Simulation summary

Formula & Symmetry & System & Method & Remark & Enthalpy of formation [eV atom⁻¹] & experimental value \\
\hline
Ni2CoMoO6 & P-1 & - & r2SCAN+U & - & -1.49 & - \\
Ag3In2O4 & R-3m & - & r²SCAN & - & -1.06 & - \\
Au5Ag4Bi & P3m1 & - & MS-PBEl & doubtful: it includes the strain energy of another functional's geometry & 0.12 & - \\
MgZnTe (Mg content 37.8%) & F-43m & configurationally random alloy & r2SCAN+rVV10 & - & -0.70 & - \\
Mg6RhPt2 & P-3m1 & - & r²SCAN & - & -0.58 & - \\
MoPt2-type VPt2 & Immm & - & GGA-PBE & - & -0.56 & formation enthalpy = -111.6 kJ/mol (direct synthesis calorimetry at 1473 K) \\
ordered Hg0.5Mg0.5Se & I-42d & - & PET-OMat-S (machine-learned potential) & - & -0.71 & - \\
MnPd6Cu & P4/mmm & - & r²SCAN & - & -0.21 & - \\
Cs2RbCoO6 & Fm-3m & - & rev-vdW-DF2 & - & -0.94 & - \\
RbPbTmBr6 & P312 & - & r2SCAN+rVV10 & - & -1.74 & - \\
Y7RuS5 & Cmc21 & - & r²SCAN & - & -1.82 & - \\
Mg2Ru2Si & P4/mbm & - & r²SCAN & - & -0.35 & - \\
Hf2Zr5C3N4 & R3m & - & PET-OMat-S (machine-learned potential) & - & -1.48 & - \\
PbZn2SeTe2 & P3m1 & - & MS2 & doubtful: it includes the strain energy of another functional's geometry & -0.31 & - \\
Zr3GeP & Cmcm & - & GGA-PBEsol & - & -1.04 & - \\
aluminium tantalate & C2/m & - & BEEF-vdW & - & -2.99 & - \\
Zn3Mo2O9 & P21/m & - & r²SCAN & - & -1.93 & - \\
Cd3Hg2S5 & Imm2 & - & LDA & doubtful: it includes the strain energy of another functional's geometry & -0.48 & - \\
ordered Ta0.5Nb0.5Ru2Co & Pmm2 & - & SevenNet-0 (machine-learned potential) & - & -0.14 & - \\
RbUN2F & P4/mmm & - & r²SCAN & - & -1.83 & - \\
Cu2Ge2Te3 & R3 & - & r2SCAN+rVV10 & - & -0.06 & - \\
Sc3AsS3 & P21/m & - & r²SCAN & - & -1.98 & - \\
Zr2CdC & Cmcm & - & GGA-PBEsol & - & -0.66 & - \\
CaScMg4 & F-43m & - & r²SCAN & - & -0.03 & - \\
CdAsS2Br & C2/m & - & LDA & - & -0.57 & - \\
NiZnAsBr & I4/mmm & - & r2SCAN+rVV10 & - & -0.31 & - \\
cubic barium plutonate & - & - & r2SCAN+rVV10 & - & -3.34 & BaPuO3 (Pnma): formation enthalpy = -1661 kJ/mol (a second-law value, by Knudsen-cell mass spectrometry) \\
Sc5TaC4 & C2 & - & r²SCAN & - & -0.67 & - \\
ordered Ga0.875Al0.125Sb & F-43m & - & r2SCAN+rVV10 & - & -0.21 & - \\
TaCu2 & Immm & - & GGA-PBEsol & - & 0.13 & - \\
Li4NiNbO6 & C2 & - & r2SCAN+U & - & -2.27 & - \\
Ni2CoIn3 & Cmmm & - & r2SCAN+rVV10 & - & -0.09 & - \\